At the r²SCAN level, KCe₂PaO₆(O₂) [P2/m, No. 10] shows an electron effective mass along the b axis of 9.2 m₀, an electron effective mass m* parallel to the reciprocal axis a* of 27 m₀ and an electron effective mass along c of 32 m₀.
According to r2SCAN+rVV10, Rb₅AuOBr₂ [Cmcm, No. 63] has a ⟨V_Bader⟩(Rb) of 29.1 Å³, a ⟨V_Bader⟩(Au) of 49.3 Å³, a ⟨V_Bader⟩(O) of 21.8 Å³ and a ⟨V_Bader⟩(Br) of 46.4 Å³.
At the r2SCAN+rVV10 level, BaSrCu₃ [P3m1, No. 156] shows an energy above the convex hull of 20 meV atom⁻¹, an atomisation energy per atom of 3.33 eV/atom and a crystallographic density Dx of 4.97 g cm⁻³.
According to r2SCAN+D3(BJ), Bi4P2Se3 [P-3m1] has a mh* (harmonic average over directions) of 0.223 m₀.
According to r2SCAN with HSE06 band edges, a missing Ge atom in Al₄GeO₈ [C2/m, No. 12] (remark: further charges may be stable) has a (+1/+2) level relative to the valence band maximum of 0.46 eV, a (+1/+2) level's depth below the conduction band minimum of 5.49 eV, a (−1/+1) level relative to the valence band maximum of 1.89 eV, a (−1/+1) level's depth below the conduction band minimum of 4.06 eV, a (−2/−1) level relative to the valence band maximum of 2.28 eV and a (−2/−1) level's depth below the conduction band minimum of 3.67 eV.
At the HSE06 level, Y4Se3STe2 [C2] shows a Se–neighbour distance averaged over the 4 closest atoms of 2.839 Å and a S–neighbour distance averaged over the 4 closest atoms of 2.749 Å.
At the band alignment (HSE06, as a correction to r2SCAN+rVV10) level, the (10-2) surface of Hg2TeBr3 [P21/c] shows a lower of the electron and hole barriers from rutile TiO₂ at the HSE06 level of -1.03 eV, an energy barrier for hole transfer from rutile-phase TiO₂ calculated with HSE06 of -1.03 eV and a HSE06 electron injection barrier from rutile TiO₂ at the most stable facet of 0.36 eV.
According to r²SCAN, MgSc₂SnO₆ [R3, No. 146] has a second-order elastic constant C15 of -1.8 GPa.
According to r²SCAN, the (10-10) face of ZrCoSn [P-62m, No. 189] (top layer a half-occupied layer of ZrCoSn, then Sn) has a surface energy per unit area of 1.8 J/m^2.
At the r2SCAN+U level, RbWO(P₂O₇) [P2₁/c, No. 14] shows a Rb 4p PDOS per atom integrated over occupied states of 6.0, an occupied Rb 4p band center relative to the valence band maximum of -9.67 eV, a W 5d PDOS per atom integrated over occupied states of 3.3, an occupied W 5d band center relative to the valence band maximum of -4.92 eV, a P 3p PDOS per atom integrated over occupied states of 1.1 and an occupied P 3p band center relative to the valence band maximum of -7.02 eV.
At the HSE06 level, Mo₂RhNi [Pmmm, No. 47] shows a lowest ω_opt(Γ) (< 0 if imaginary) of 134.4 cm⁻¹.
According to r²SCAN, Cu₅Ag [Pmmm, No. 47] has a reflectivity at 450 nm of 57 %, a reflectivity at 550 nm of 67 %, a reflectivity at 633 nm of 73 % and a reflectivity at 650 nm of 76 %.
At the r2SCAN with HSE06 band edges level, an O-for-N substitution in Li₅La₅Si₄N₁₂ [P-4b2, No. 117] (8i, frac. coords. 0.03 0.33 0.81, growth conditions minimizing the defect's E_form) (remark: further charges may be stable) shows a ΔEf(q = +1) with the Fermi energy at the VBM of -2.18 eV and a ΔEf(q = 0) with the Fermi energy at the VBM of 1.30 eV.
At the r²SCAN level, the (10-11) face of Mg₁₅Si [P-6m2, No. 187] (top layer 4 Mg, then 4 Mg and Mg₃Si and, on the other side, top layer 4 Mg, then Mg₃Si) shows an average surface formation energy of 0.70 J/m^2 and an average tensile surface stress (τ11 + τ22)/2 of 1.3 N/m.
At the HSE06 level, MgSnAsP [I2₁2₁2₁, No. 24] shows a calculated energy band gap of 1.7 eV.
According to r²SCAN, MgTi2O5 [Cmc21] has an a-axis electron effective mass of 1.0 m₀ and an electron effective mass along c of 3.1 m₀.
According to r²SCAN, 119Sn Mössbauer spectroscopy of Y₆Co₂Sn [Immm, No. 71] has a mean IS (vs. CaSnO₃ or SnO₂) of 1.77 mm/s.
At the r2SCAN with HSE06 band edges level, a missing O atom in Bi₇Ta₃O₁₈ [C2/m, No. 12] (Wyckoff 8j, x = 0.19, y = 0.2, z = 0.92) (remark: further charges may be stable; The perfect crystal gains by a distortion that a defect or a carrier set off in another calculation, so it is probably unstable at 0 K, and these numbers are for the undistorted form) shows a zero-phonon line for hole capture in charge state 0 of 2.26 eV, a Franck-Condon shift dFC for capture of a hole by a center of charge 0 of 0.99 eV, a mean phonon energy ħω for hole capture at q = 0 of 37 meV, a classical NMP hole-capture barrier (initial charge state 0) of 0.41 eV, a luminescence band maximum for radiative capture of a hole by the defect with charge 0 of 1.27 eV and a free-to-bound emission linewidth at room temperature (hole capture in charge state 0) of 0.57 eV.
According to r²SCAN, Au₂Zn₃ [Cmcm, No. 63] has a closest Au–Zn contact distance of 2.69 Å.
At the r2SCAN+rVV10 level, C₁₆H₃₀N₂O₄ [C2, No. 5] shows a CBM effective mass of 1.50 m₀.
According to r2SCAN+rVV10, AuSiNS [P4/nnc, No. 126] has a crystallographic density Dx of 6.63 g cm⁻³, an energy relative to competing phases of 146 meV atom⁻¹ and an atomisation energy per atom of 4.73 eV/atom.
At the HSE06 level, SiGe₉ [I-4m2, No. 119] (-0.8% [110] uniaxial strain) shows a calculated direct gap Eg,dir of 0.975 eV, an elastic strain energy of 0.480 meV atom⁻¹ and a σ_uniaxial (tensile > 0) of -0.853 GPa.
At the HSEsol level, Tl₄CdI₆ [P4/mnc, No. 128] shows a cell volume per atom of 36 Å3/atom. Experiment gives Tl4CdI6 (P4/mnc) a volume of 37.16 Å³/atom (293 K, diffraction).
According to r2SCAN+D3(BJ), YInCl6 [C2/c] has a CBM effective mass of 1.02 m₀.
According to r²SCAN, MgTiCu₄Zn₂ [P4/mmm, No. 123] has a closest Cu–Zn contact distance of 2.56 Å, a closest Ti–Cu contact distance of 2.56 Å and a closest Mg–Cu contact distance of 2.62 Å.
According to optB88-vdW, GeSc2S4 [R3m] (remark: doubtful: the gap is so narrow that the bands may be inverted) has a mh* (harmonic average over directions) of 1.047 m₀.
At the r²SCAN level, CdZn₃Se₄ [P-4m2, No. 115] shows a powder SHG coefficient of 20.6 pm/V, a maximum second-order NLO coefficient d for co-polarized fundamental and SH waves of 28.2 pm/V and a Miller's delta of 0.127 pm/V.
At the r2SCAN+U level, TlCu₂O₂ [Imma, No. 74] shows an energy above the convex hull of 0.0 meV atom⁻¹, a crystallographic density Dx of 8.01 g cm⁻³ and a heat of formation with spin-orbit effects included of -0.694 eV/atom.
According to r²SCAN, TiPd₄Zn₂Ga [P4/mmm, No. 123] has an EFG tensor eigenvalue Vzz for Ti of 1.64 ×10²¹ V/m², a (Vxx − Vyy)/Vzz at the Ti site of 0.00, an absolute value of the nuclear quadrupole coupling constant of titanium of 9.78 MHz, a highest Ti NQR frequency of 2.10 MHz, an EFG tensor eigenvalue Vzz for Pd of 5.37 ×10²¹ V/m² and a (Vxx − Vyy)/Vzz at the Pd site of 0.11.
According to r²SCAN, BaNbF₇ [P2₁/m, No. 11] has a second-order elastic constant C46 of -7.3 GPa.
According to r2SCAN with spin–orbit coupling, Li₂Ba₄Cd₃P₆ [Cmcm, No. 63] has a valence-band spin splitting of 0.00 meV, a VB spin-splitting coefficient α of 0.00 eV Å, a conduction-band spin splitting Δc of 0.00 meV and a spin-splitting coefficient α for conduction electrons of 0.00 eV Å.
According to r²SCAN, TlGaCr2O8 [P-3m1] has an EFG tensor eigenvalue Vzz for Cr of -0.34 ×10²¹ V/m², a (Vxx − Vyy)/Vzz at the Cr site of 0.00, an absolute value of the nuclear quadrupole coupling constant of chromium of 1.24 MHz and a highest Cr NQR frequency of 0.622 MHz.